DFT results

Al3Co8C (P422), cell parameters taken from W8Al3C by PBEsol+DMFT -> Sommerfeld coefficient 270.0 mJ/(mol K²)
1T-TiS2 by r2SCAN+rVV10 -> mean atomic volume V_at (T = 300 K) 19.69 Å^3/atom, crystal density (300 K) 3.15 g cm⁻³, bulk modulus without zero-point or thermal effects 32 GPa, bulk modulus (0 K) 31 GPa, bulk modulus (300 K) 27 GPa, heat capacity at constant pressure (T = 300 K) 68.1 J/(mol K) [lab value: volume = 18.96 Å³/atom (diffraction), density = 3.22 g/cm³ (hexagonal), bulk modulus = 45.9 GPa (by x-ray diffraction under pressure), heat capacity = 67.91 J/(mol K) (A (low-temperature solid), 298 K)]
Ru5ZrSc4 (P4/mmm) by r2SCAN -> E_above_hull 8 meV/atom, E_coh 5.94 eV/atom, density of states at the Fermi level 0.57 per eV per atom, unrenormalized Sommerfeld coefficient γ_0 13.5 mJ/(mol K²), density 7.81 g cm⁻³
Ga5Fe (I4/mcm) by PBEsol+DMFT -> Sommerfeld coefficient 24.270 mJ/(mol K²)
sodalite-type Ga3Li4Si3O12Cl by r2SCAN -> S_vib(50 K) 23 J/(mol K), S_vib(100 K) 90 J/(mol K), S_vib(200 K) 244 J/(mol K), S_vib(298 K) 382 J/(mol K), S_vib(600 K) 702 J/(mol K), S_vib(1000 K) 973 J/(mol K)
Au5Sn with Fe on 10 of 20 Au sites and Ga on 2 of 4 Sn sites by r2SCAN (remark: it fails the test of stability) -> relative volume change upon formation from the pure elements -1.61 %, heat of formation 0.0638 eV/atom, energy relative to the lowest-energy decomposition products 0.1381 eV/atom
MgMn3Pd6 (P-1) by r2SCAN -> E_above_hull 17 meV/atom, E_coh 4.12 eV/atom, density of states at the Fermi level 0.33 per eV per atom, unrenormalized Sommerfeld coefficient γ_0 7.9 mJ/(mol K²), density 9.16 g cm⁻³
Fe3Co4Si (I4/mmm) by r2SCAN -> E_above_hull 13 meV/atom, E_coh 5.00 eV/atom, density of states at the Fermi level 0.23 per eV per atom, unrenormalized Sommerfeld coefficient γ_0 4.24 mJ/(mol K²), density 7.97 g cm⁻³
Ti4MgCaO8 (Amm2) by PBEsol+DMFT -> Sommerfeld coefficient 25.51 mJ/(mol K²)
Sc8CP3Se4 (R-3m) by r2SCAN -> E_above_hull 26 meV/atom, E_coh 5.47 eV/atom, density of states at the Fermi level 0.36 per eV per atom, unrenormalized Sommerfeld coefficient γ_0 13.6 mJ/(mol K²), density 4.31 g cm⁻³
RuNi3Y4 (P4/mmm) by r2SCAN -> E_above_hull 31 meV/atom, E_coh 4.92 eV/atom, density of states at the Fermi level 0.48 per eV per atom, unrenormalized Sommerfeld coefficient γ_0 9.04 mJ/(mol K²), density 6.83 g cm⁻³
V2ZrS4Te2 (P-3m1), on the lattice of Hf2ZrS4Te2 by PBEsol+DMFT -> Sommerfeld coefficient 116.01 mJ/(mol K²)
Al3Fe2Ca (P4/mmm), [110]–[001] shear strain: +2.25% by PBEsol+DMFT -> Sommerfeld coefficient 64.32 mJ/(mol K²)
GaZnTi (P-6m2) by PBEsol+DMFT -> Sommerfeld coefficient 3.564 mJ/(mol K²)
PdP2 (Pa-3) by r2SCAN -> S_vib(50 K) 2.4 J/(mol K), S_vib(100 K) 12.9 J/(mol K), S_vib(200 K) 40.2 J/(mol K), S_vib(298 K) 63.3 J/(mol K), S_vib(600 K) 111.0 J/(mol K), S_vib(1000 K) 148.2 J/(mol K)
AuPt2Sc5 (Pbam) by r2SCAN -> E_above_hull 97 meV/atom, E_coh 5.27 eV/atom, density of states at the Fermi level 0.98 per eV per atom, unrenormalized Sommerfeld coefficient γ_0 18.48 mJ/(mol K²), density 8.36 g cm⁻³, ΔH_f (incl. SOC) -0.915 eV/atom
Ta3V3B4 (Amm2) by r2SCAN -> E_above_hull 26 meV/atom, E_coh 7.05 eV/atom, density of states at the Fermi level 0.30 per eV per atom, unrenormalized Sommerfeld coefficient γ_0 7.0 mJ/(mol K²), density 10.95 g cm⁻³, ΔH_f (incl. SOC) -0.788 eV/atom
AlCoCuO4 (P4122) by r2SCAN+U -> S_vib(50 K) 2.8 J/(mol K), S_vib(100 K) 16.8 J/(mol K), S_vib(200 K) 60.2 J/(mol K), S_vib(298 K) 104.3 J/(mol K), S_vib(600 K) 206.5 J/(mol K), S_vib(1000 K) 291.2 J/(mol K)
Ni3BeSi4 (R-3m), double counting: fixed, bands: pbesol, kelvin: 600 by PBEsol+DMFT at 600 K with a fixed double counting -> smaller of the magnetic-ion shares of the valence and conduction band edge states in DMFT, taken as 0 when no gap exists or a wide band sets it 0.00 %, electronic heat capacity coefficient by DMFT 4.0 mJ/(mol K²)
Ba6Si5N2 (Pmmn) by r2SCAN -> E_above_hull 83 meV/atom, E_coh 4.16 eV/atom, density of states at the Fermi level 0.21 per eV per atom, unrenormalized Sommerfeld coefficient γ_0 6.4 mJ/(mol K²), density 4.43 g cm⁻³
Y3Ru4Al12 (P63/mmc) by r2SCAN -> E_above_hull 0.0 meV/atom, E_coh 4.96 eV/atom, density of states at the Fermi level 0.39 per eV per atom, unrenormalized Sommerfeld coefficient γ_0 17.5 mJ/(mol K²), density 5.21 g cm⁻³
Zn3Au2Ca2 (C2/m) by r2SCAN -> E_above_hull 47 meV/atom, E_coh 2.74 eV/atom, density of states at the Fermi level 0.41 per eV per atom, unrenormalized Sommerfeld coefficient γ_0 6.79 mJ/(mol K²), density 7.88 g cm⁻³, ΔH_f (incl. SOC) -0.551 eV/atom
ordered Ga0.25Al0.75N (Cm) by r2SCAN -> C_V,m at 50 K 1.4 J/(mol K), C_V,m at 100 K 7.4 J/(mol K), C_V,m at 200 K 20.8 J/(mol K), C_V,m at 298 K 31.0 J/(mol K), C_V,m at 600 K 43.6 J/(mol K), C_V,m at 1000 K 47.4 J/(mol K)
amorphous C53Si38H9 at 2.538 g/cm³ by r2SCAN+rVV10 (remark: a learned potential made the glass) -> vibrational entropy (300 K) 1.121 k_B per atom, zero-point energy per atom 124 meV/atom